Computed values

At the r2SCAN level, AuYO$_3$ [No. 11] shows a bulk modulus K of 124 GPa. At the r2SCAN level, Y5Si2Sb [I4/mcm] shows a bulk modulus K of 63 GPa. At the r2SCAN level, ScHf2ZrN4 [P2/m] shows a bulk modulus K of 258 GPa. According to r2SCAN, Pb$_2$InP$_3$O$_{11}$ [No. 14] has a bulk modulus K of 58 GPa. According to PBEsol, WV$_3$Ta$_2$ [No. 166] has a bulk modulus K of 232 GPa. At the r2SCAN level, InSc$_4$SiC$_2$ [No. 187] shows a bulk modulus K of 99 GPa. At the r2SCAN level, Sc$_5$Si$_2$Se$_2$ [No. 64] shows a bulk modulus K of 87 GPa. At the rVV10 level, CaGe$_3$S$_4$ [No. 6] shows a bulk modulus K of 45 GPa. At the r2SCAN level, Zr$_2$Hf$_5$N$_2$ [No. 12] shows a bulk modulus K of 142 GPa. According to r2SCAN, ZrCo5P2 [Immm] has a bulk modulus K of 218 GPa. At the PBEsol level, Cu$_3$Ag$_2$ [No. 166] shows a bulk modulus K of 125 GPa. At the r²SCAN+U level, Al$_3$Fe$_5$Ca$_8$O$_{20}$ [No. 1] shows a bulk modulus K of 144 GPa. According to SevenNet-0 (machine-learned potential), NbTaCr$_2$C$_4$ [No. 166] has a bulk modulus K of 239 GPa. According to r2SCAN, AgIr$_5$ [No. 123] (in the unit cell of Ir$_5$Cu) has a bulk modulus K of 404 GPa. According to r2SCAN, Ti$_2$NiLa$_4$N$_7$ [No. 107] has a bulk modulus K of 136 GPa. At the r²SCAN+rVV10 level, C$_{26}$H$_{46}$Si$_2$ [No. 2] shows a bulk modulus K of 11 GPa. At the r2SCAN level, Au$_4$Hf$_3$ [No. 139] shows a bulk modulus K of 161 GPa. At the r2SCAN level, ordered Cd$_{0.25}$Zn$_{0.75}$S [No. 215] shows a bulk modulus K of 73 GPa. At the PBEsol level, AuCaSrP [No. 216] shows a bulk modulus K of 55 GPa. According to PET-MAD-S 1.6 (machine-learned potential), KRbSeS [No. 156] has a bulk modulus K of 17 GPa. At the vdW-DF3-opt2 level, bcc K shows a bulk modulus K of 4 GPa. Experiment gives it a bulk modulus of 3.2 GPa (experimental value quoted from Kittel's table). At the r²SCAN+rVV10 level, defect chalcopyrite Ga$_2$HgSe$_4$ shows a bulk modulus K of 41 GPa. In experiments on it, the bulk modulus is 39 GPa (powder, high-pressure XRD to 13.2 GPa in methanol-ethanol). According to PET-OMat-S (machine-learned potential), Mg2CdHgZnS5 [Cm] has a bulk modulus K of 55 GPa. According to r²SCAN+U, Sr2Fe2O5 [Fmmm] has a bulk modulus K of 122 GPa. At the r2SCAN level, RhAcLi$_2$H$_8$ [No. 164] shows a bulk modulus K of 52 GPa. According to r2SCAN, Nb$_2$Si$_2$O$_{12}$S [No. 9] has a bulk modulus K of 75 GPa. According to PBEsol, SnInCu$_6$ [No. 129] ((2,2) superlattice) has a bulk modulus K of 133 GPa. At the r2SCAN level, AlLuZnSe$_4$ [No. 82] shows a bulk modulus K of 33 GPa. At the r2SCAN level, RuCo$_5$La$_4$ [No. 2] shows a bulk modulus K of 67 GPa. At the PBEsol level, TiW$_2$Ta$_3$ [No. 156] shows a bulk modulus K of 226 GPa. At the r2SCAN level, Al$_5$Ni$_3$Ta$_3$Hf [No. 8] shows a bulk modulus K of 177 GPa. According to r2SCAN, monoclinic Al$_2$Y$_4$O$_9$ has a bulk modulus K of 130 GPa.